K2CN2 (potassium cyanamide) (C2/m) | r²SCAN | enthalpy of formation -0.62 eV/atom
hcp cadmium | r²SCAN (remark: without LO-TO splitting) | maximum zone-center phonon frequency (no LO-TO splitting) 91 cm-1
amorphous Ge24Si16Sb15Te45 | r2SCAN+rVV10 (remark: a learned potential made the glass) | ρ 5.113 g cm⁻³ | elastic modulus 28.170 GPa | mean coordination number ⟨r⟩ 2.977 | mean nearest-neighbour bond distance 2.636 Å | formation energy E_f 0.067 eV/atom
Nb3In (Cmcm) | r²SCAN | absorption cross section per unit volume of a small sphere in water from 400 to 700 nm 11 μm²/μm³ | absorption cross section per unit volume of a small sphere in water from 700 to 1350 nm 3.7 μm²/μm³
RhPtSn2 (Pmc21) | r²SCAN | plasma energy 4.08 eV | √⟨v_F²⟩ 7.19 ×10⁵ m/s | electrical resistivity times electron MFP 22.5 ×10⁻¹⁶ Ω m² | min. plasma freq. 3.13 eV | largest intraband plasma frequency 5.18 eV | ρλ along the most favorable axis 15.0 ×10⁻¹⁶ Ω m²
rhombohedral CdUO4, +4.5% biaxial strain parallel to (0001) | r²SCAN | cell volume per atom 13.0 A^3/atom; vs observed: unstrained CdUO4 (Cmmm): volume 14.09 Å³/atom (diffraction)
Cr2Y2O7 (C2/m) | r2SCAN+U | conduction-band effective mass 4.50 m_e
Be2PN3 (Cmc21), electrons | HSE06 + spin-orbit coupling | Seebeck coefficient α for a doping density of 1e+18/cm³ at 900 K -612 uV/K | Seebeck coefficient α for a doping density of 1e+19/cm³ at 900 K -416 uV/K | Seebeck coefficient α for a doping density of 1e+20/cm³ at 900 K -242 uV/K | Seebeck coefficient α for a doping density of 1e+21/cm³ at 900 K -138 uV/K
ZnScInS3 (Cmcm) | r²SCAN | band gap pressure coefficient -63.7 meV/GPa | calculated change in band gap per unit volumetric strain 2.16 eV | calculated slope of the minimum direct gap vs. ln(V/V0) 2.68 eV | B 33.9 GPa
AuI (Cmme) | HSE06 | calculated band gap 1.91 eV
C24H22N4O8S2 (P-1) | HSE06 | calculated band gap 3.47 eV
Ni2ScP2 (P-3m1) | PBEsol (remark: doubtful: the average over energy may be far from the value at the Fermi level itself, and can even change the other way) | average DOS within approximately ±0.2 eV of the Fermi level 0.770 states/eV per atom
F-43m GaSb(100)/I-42d CuAlTe2(001) heterojunction, lattice match 2 | HSE06 (remark: not checked against measurements) | VBM of GaSb relative to CuAlTe2 0.31 eV | CBM of GaSb relative to CuAlTe2 -1.15 eV
AgAu5Ge (P4/mmm) | r²SCAN | interband ε2 averaged over 800–2500 nm 24
InBa3B9O18 (P63/m), free holes | r2SCAN + spin-orbit coupling | Seebeck coefficient α for a doping density of 1e+18/cm³ at 900 K 794 uV/K | Seebeck coefficient α for a doping density of 1e+19/cm³ at 900 K 596 uV/K | Seebeck coefficient α for a doping density of 1e+20/cm³ at 900 K 398 uV/K | Seebeck coefficient α for a doping density of 1e+21/cm³ at 900 K 200 uV/K
Li6VSbO8 (P2) | HSE06 | average distance between V and its 4 nearest neighbours 1.792 Å | average distance between Sb and its 4 nearest neighbours 1.952 Å